Simulation summary

| crystal | space group | case | method | remark | result | experiment |
|---|---|---|---|---|---|---|
| Ti2CGe MAX phase | P63/mmc | at 6 GPa | MACE-MPA-0 (machine-learned potential) | - | volume 12.9 Å³ per atom | - |
| zinc-blende cadmium telluride | - | - | LDA | - | Poisson's ratio (Hill average) 0.349; longitudinal speed of sound in a polycrystal 3.320 km/s; transverse speed of sound in a polycrystal 1.600 km/s; elastic Debye temperature 166.0 K | Poisson's ratio 0.4, longitudinal speed of sound 3.4 km/s (zincblende, 300 K), transverse speed of sound 1.7 km/s (zincblende, 300 K), Debye temperature 160 K (cubic) |
| galena (PbS) | Fm-3m | - | PBEsol | - | calculated smallest direct gap 0.209 eV | smallest direct gap 0.41 eV (rocksalt, 300 K) |
| wurtzite GaP | P63mc | - | r2SCAN+D3(BJ) | - | calculated smallest direct gap 1.778 eV | GaP (P63mc): band gap 2.19 eV (nanostructure, film, 10 K, photoluminescence excitation) |
| tetragonal SrKSb2O6 | P4/mmm | - | r2SCAN | - | volume 13.5 Å³ per atom | - |
| Hf3Ni2CuAl3 | P-62m | - | r2SCAN | - | bulk modulus 151 GPa | - |
| cubic PtHfSi | F-43m | - | rSCAN | - | lowest optical phonon at the zone centre (negative if imaginary) 182.9 cm⁻¹ | - |
| CaZn2P2 | P-3m1 | -3% uniaxial strain along [0001] | PBEsol | - | volume 18.2 Å³ per atom | unstrained CaZn2P2 (P-3m1): volume 19.31 Å³/atom (diffraction) |
| tetragonal ZnSn4O8B2 | P-4 | - | r2SCAN | - | volume 17.2 Å³ per atom | - |
| orthorhombic MgLi2 | Cmcm | - | MEAM (force field) | - | volume 20.7 Å³ per atom | - |
| VBr3 | P-1 | - | HSE06 | - | calculated least direct gap 2.30 eV; density 3.72 g/cm³ | VBr3 (BiI3 type, R-3): density 4.2 g/cm³ (298 K, pycnometer) |
| Ba2SrCl6 | I4/mmm | - | PBEsol, harmonic | - | lowest optical phonon at Γ (negative if imaginary) by PBEsol 49 cm⁻¹; highest phonon at Γ without the LO shift by PBEsol 206 cm⁻¹; lowest phonon among the waves that double the cell (negative if imaginary) by PBEsol 24 cm⁻¹; most imaginary phonon (negative, or 0 if there is none) by PBEsol 0 cm⁻¹; top of the phonon spectrum by PBEsol 212 cm⁻¹; mean phonon frequency by PBEsol 125 cm⁻¹ | - |
| orthorhombic ZnPdSc | Cmcm | - | r2SCAN | - | density 7.03 g/cm³; energy above competing phases -42 meV/atom; states at Fermi level 0.52 per eV per atom | - |
| triclinic LiH5TeO6 | P1 | - | PBE | - | density 3.17 g/cm³; energy above competing phases 38 meV/atom; cohesive energy 3.73 eV/atom | - |
| hexagonal AlGaIn2O6 | P-6m2 | magnesium replacing indium (Mg_In), Mg doping level: 16.7% | PBE+D3(BJ) | doubtful | net spin moment of the cell 0.009 μB; largest spin moment on one atom 0.003 μB | - |
| tetragonal RhSbO4 | I4_1md | - | r2SCANh | - | magnetic moment 0.00 μB per atom | - |
| HoAuPb | F-43m | - | r2SCAN | - | density 12.25 g/cm³; energy above competing phases -84 meV/atom; states at Fermi level 0.04 per eV per atom | - |
| PdBi4I2 | I4/mcm | - | r2SCAN+rVV10 | - | formation energy -0.16 eV per atom | - |
| tetragonal MoReO6 | P4/nmm | vanadium replacing rhenium, on 1 of 4 sublattice sites | PBE | - | lattice constant a 5.251 Å; lattice constant c 8.362 Å; mean distance from the doped site to its 6 nearest neighbours 1.975 Å; change in volume per atom 4.898 % | - |
| Sr2Ir5B4 | Fmmm | - | r2SCAN | - | volume 14.4 Å³ per atom | - |
| orthorhombic Fe2CrAs | Cmcm | - | r2SCAN | - | formation energy -0.14 eV per atom | - |
| ZnO | F-43m | +1.5% biaxial strain in the (001) plane, other dimensions held | PBE | - | energy relative to the unstrained cell 3.814 meV/atom; mean in-plane stress, positive in tension 3.380 GPa | - |
| GeBi2Te4 | R3m | - | r2SCAN+rVV10 | - | hole mass (harmonic mean over directions) 0.583 m_e | - |
| MgGeN2 | R-3m | - | r2SCAN | - | lattice constant a 2.960 Å; lattice constant c 14.86 Å; density 5.518 g/cm³; mean distance to the nearest neighbour 2.075 Å | MgGeN2 (Pna21): density 4.41 g/cm³ (X-ray density, X-ray powder diffraction) |
| monoclinic Ru3Co3Y2B4 | P2/m | - | r2SCAN | - | density 8.08 g/cm³; energy above competing phases 36 meV/atom; cohesive energy 5.97 eV/atom; states at Fermi level 0.45 per eV per atom | - |
| cubic Mg2SiSe4 | Fd-3m | - | PET-OMAD-S+D3(BJ) (machine-learned potential) | - | shear modulus (Hill average) 35.54 GPa; Young's modulus (Hill average) 90.56 GPa; elastic constant C11 108.8 GPa; elastic constant C12 45.77 GPa; elastic constant C44 38.53 GPa; Poisson's ratio (Hill average) 0.274 | - |
| L11 PtAg | R-3m | - | r2SCAN | - | resistivity times mean free path, ρλ (in the basal plane) 7.295 10⁻¹⁶ Ω m²; resistivity times mean free path, ρλ (along c) 14.65 10⁻¹⁶ Ω m² | - |
| tetragonal ordered InP0.5As0.5 | I-42d | - | LDA | - | lowest optical phonon at the zone centre (negative if imaginary) 55.46 cm⁻¹ | - |
| orthorhombic Co3Fe | Pmmm | - | SCAN | - | density of states within about 0.2 eV of the Fermi level 0.542 states/eV per atom; mean Fermi velocity 4.859 10⁵ m/s; spin polarisation near the Fermi level -53.54 %; largest spin moment on one atom 2.752 μB | - |
| tetragonal SnHfO4 | I4_1/amd | - | GLLB-SC | - | calculated band gap 4.97 eV | - |
| MoOCl4 | P-1 | - | r2SCAN+D4 | - | density 2.91 g/cm³; energy above competing phases -26 meV/atom | - |
| monoclinic Cd3K5Rb5O8 | Cm | - | r2SCAN | - | density 4.14 g/cm³; energy above competing phases 41 meV/atom; cohesive energy 2.82 eV/atom | - |